r2SCAN+rVV10 predicts that bismuth gold oxide (BiAuO$_2$) (space group No. 166) has a volume of 18.2 Å³ per atom. r2SCAN+rVV10 predicts that LiScTe2 (space group R-3m) has a volume of 25.8 Å³ per atom. r2SCAN predicts that TiBeSi (space group P63/mmc) has a volume of 12.6 Å³ per atom. PBEsol gives barium europium tin oxide (BaEuSn$_2$O$_6$) (space group No. 123) a volume of 13.9 Å³ per atom. r2SCAN+rVV10 predicts that zinc vanadium oxide (ZnV$_2$O$_6$) (space group No. 146) has a volume of 10.7 Å³ per atom. As measured, ZnV2O6 (C2) has a volume of 11.07 Å³/atom (diffraction). r2SCAN+rVV10 gives TaSe3 (space group P21/m) a volume of 21.8 Å³ per atom. PBE gives intermetallic YGa (space group No. 141) a volume of 24.1 Å³ per atom. In the lab, YGa (Cmcm) shows a volume of 23.79 Å³/atom (diffraction). r2SCAN gives cubic ZrH$_2$ a volume of 9.2 Å³ per atom. In the lab, ZrH2 (I4/mmm) shows a volume of 9.25 Å³/atom (diffraction). r2SCAN gives Li$_4$Pd$_2$HF (space group No. 156) a volume of 10.9 Å³ per atom. PBEsol predicts that AlB3N4 (space group P-4m2) (-1.5% biaxial strain in the (100) plane) has a volume of 6.7 Å³ per atom. r2SCAN+D4 gives BNH (space group No. 156) a volume of 5.9 Å³ per atom. r2SCAN+D4 gives titanium tantalum selenide (TiTaSe$_4$) (space group No. 10) a volume of 22.4 Å³ per atom.